DFT results

Ta₂C (tantalum hemicarbide) (Pbcn) | DFT (r2SCAN) | rms displacement along one axis at 298 K (Ta): 0.049 Å | rms displacement along one axis at 298 K (C): 0.058 Å
Mg9ZnIn2 (P4/mmm) | DFT (r2SCAN) | shear modulus: 23.1 GPa | Young's modulus: 59.2 GPa | Poisson ratio: 0.28 | density: 3.33 g/cm³ | hydrostatic bulk modulus: 45.4 GPa | universal anisotropy index: 0.13
CuAu-ordered GaAlAs2 (P-4m2) | DFT (r2SCAN) | field gradient Vzz (Ga): -0.055 ×10²¹ V/m² | field gradient's asymmetry (Ga): 0.00 | quadrupole coupling size (Ga): 0.226 MHz | highest NQR line (Ga): 0.113 MHz | field gradient Vzz (Al): 0.038 ×10²¹ V/m² | field gradient's asymmetry (Al): 0.00
In₂Ag₂GeS₆ (Cc), temperature: 300 K | DFT (r2SCAN) | lattice thermal conductivity (a): 0.68 W/(m K) | lattice thermal conductivity (b): 0.52 W/(m K) | lattice thermal conductivity (c): 0.77 W/(m K)
Al₂Ag₂GeO₆ (C2/m), holes | r2SCAN + SOC | Seebeck coefficient at 600 K (doping 1e+18 per cm³): 732 μV/K | Seebeck coefficient at 600 K (doping 1e+19 per cm³): 533 μV/K | Seebeck coefficient at 600 K (doping 1e+20 per cm³): 335 μV/K | Seebeck coefficient at 600 K (doping 1e+21 per cm³): 141 μV/K
GaNb₄C₂ (130) surface (Cmcm) | DFT (PBEsol) | work function: 4.3 eV
Rb2Ti(IO3)6 (R-3) | DFT (r2SCAN) | rms displacement along one axis at 0 K (Rb): 0.052 Å | rms displacement along one axis at 0 K (Ti): 0.043 Å | rms displacement along one axis at 0 K (I): 0.037 Å | rms displacement along one axis at 0 K (O): 0.067 Å
Ta2Zn3Al14Si (P4/mmm) | r2SCAN, for the best-conducting or the mean polarisation | energy of the lowest plasmon for the best-conducting or the mean polarisation: 16.88 eV
NaNpO₅C (Pmn2₁) | DFT (r2SCAN) | magnetisation: 0.21 T
Fe₅Zr₂B₄ (Fmmm) | DFT (r2SCAN) | absorption of a small sphere in water (400 to 700 nm): 14 μm²/μm³ | absorption of a small sphere in water (700 to 1350 nm): 5.1 μm²/μm³
hübnerite (manganese(II) tungstate), structure optimized with r2SCAN+U | PBE0 | computed least direct gap: 4.22 eV
MnCuTl₂S₄ (Fddd) | DFT (r2SCAN) | formation energy: -0.5 eV per atom
K3ErV2O8 (P-3m1), electrons | r2SCAN + SOC | Seebeck coefficient at 300 K (doping 1e+18 per cm³): -605 μV/K | Seebeck coefficient at 300 K (doping 1e+19 per cm³): -408 μV/K | Seebeck coefficient at 300 K (doping 1e+20 per cm³): -225 μV/K | Seebeck coefficient at 300 K (doping 1e+21 per cm³): -85 μV/K
F interstitial at the interface between C49-TiSi₂(010) and Si₀.₅Ge₀.₅(001), 1.62·10¹⁴ at./cm² | hybrid DFT (HSE06) (remark: another sort of site lies lower; an idealized interface; the same calculation in r2SCAN failed its lab check) | energy relative to the main interface site (as an interstitial, in the interior of Si0.5Ge0.5): 1.82 eV | energy relative to the main interface site (as an interstitial, in the interface): 0.00 eV | energy relative to the main interface site (in place of Si, in the first atomic layer of C49-TiSi2): -0.25 eV | energy relative to the main interface site (as an interstitial, in the interior of C49-TiSi2): 3.62 eV
AlInSb₂ (I4̄2d), Sb interstitial (Sbᵢ) | r2SCAN+rVV10 with HSE06 band edges (remark: further charges may be stable) | zero phonon line (hole capture at charge -1): 0.83 eV | relaxation energy (hole capture at charge -1): 0.12 eV | mean phonon energy (hole capture at charge -1): 21 meV | lower bound on the Huang Rhys factor (hole capture at charge -1): 5.9 | classical barrier to nonradiative capture (hole capture at charge -1): 0.99 eV | emission peak if radiative (hole capture at charge -1): 0.70 eV
SnCl4 (P21/c) | r2SCAN+rVV10 | volume: 30 Å³ per atom
Ga₄Rh₃NiY₂ (P4̄m2) | DFT (r2SCAN) | unscreened plasma energy of free electrons: 4.49 eV | least unscreened plasma energy over polarisations: 3.72 eV | lowest plasmon: 14.13 eV | plasmonic quality −ε1/ε2 at 633 nm: 0.33 | sunlight absorbed by an opaque piece: 36 % | daylight through a 10 nm film: 29 %
SnZnAg₂Te₄ (I4̄), F-for-Te substitution (F_Te) | r2SCAN+rVV10 with HSE06 band edges | transition level above valence band (+1/-1): 0.37 eV | transition level below conduction band (+1/-1): 0.51 eV
Zn₁₅Ni₂La₂ (R3̄m) | DFT (r2SCAN) | unscreened plasma energy of free electrons: 3.50 eV | least unscreened plasma energy over polarisations: 3.19 eV | lowest plasmon: 12.63 eV | plasmonic quality −ε1/ε2 at 633 nm: 0.28 | sunlight absorbed by an opaque piece: 33 % | daylight through a 10 nm film: 20 %
UCoAs2 (P4/nmm) | DFT (PBEsol) | lattice constant a: 3.912 Å | lattice constant c: 8.821 Å; vs experiment: a = 3.962, c = 9.149 Å (diffraction)
Y2Ni3AlGe4 (P-4m2) | DFT (r2SCAN) | bulk modulus: 122 GPa
Al₇Ca₆ (R3̄m) | DFT (r2SCAN) | absorption of a small sphere in water (400 to 700 nm): 22 μm²/μm³ | absorption of a small sphere in water (700 to 1350 nm): 4.7 μm²/μm³
HfCd₂O₄ (C2/m), +2.25% biaxial strain parallel to (001) | DFT (r2SCAN) | lowest optical phonon at the zone centre (negative if imaginary): 54.55 cm⁻¹
In2CrF8 (C2/m) | r2SCAN+U | effective density of valence states at 300 K: 3.2e+20 per cm³ | distance to the next valence band of its spin: 0.96 eV
ZrScAgSe₄ (Imma), temperature: 300 K | r2SCAN+rVV10 | cubic forces at classical thermal displacements percent of harmonic: 22 | four phonon percent of heat carrying phonons scattering: 11 | tunnelling percent of conductivity: 12
Rb3AuClF (P21/m) | r2SCAN+rVV10 | field gradient Vzz (Cl): 0.32 ×10²¹ V/m² | field gradient's asymmetry (Cl): 0.17 | quadrupole coupling size (Cl): 0.638 MHz | highest NQR line (Cl): 0.321 MHz | field gradient Vzz (F): 0.38 ×10²¹ V/m² | field gradient's asymmetry (F): 0.87
Al₃CuP₂Se₂ (001) surface (P4̄m2), terminated by half a layer of Cu, with Se beneath, from the bulk band edges | DFT (r2SCAN) | surface electron affinity: 3.6 eV
Rh₂Mg₂La (I4/mmm) | DFT (r2SCAN) | electrons per atom (filled shells, La 5d): 2.1 | band centre from the Fermi level (filled shells, La 5d): -2.38 eV | electrons per atom (filled shells, La 4f): 0.2 | band centre from the Fermi level (filled shells, La 4f): -1.84 eV | electrons per atom (filled shells, Rh 4d): 8.7 | band centre from the Fermi level (filled shells, Rh 4d): -2.10 eV
CoSc₃ (Immm) | DFT (r2SCAN) | reflectance (450 nm): 50 % | reflectance (550 nm): 48 % | reflectance (633 nm): 50 % | reflectance (650 nm): 51 %
SnMnS₄ (P2/m) | r2SCAN+rVV10 (remark: without LO-TO splitting) | highest zone-center phonon: 360 cm⁻¹
Mo₄GaS₈ (F4̄3m) | DFT (r2SCAN) | quadrupole coupling size (Mo): 1.70 MHz | highest NQR line (Mo): 0.510 MHz
BaPtO₃ (barium platinate) (P6₃mc) | SCAN+rVV10 | computed band gap: 2.5 eV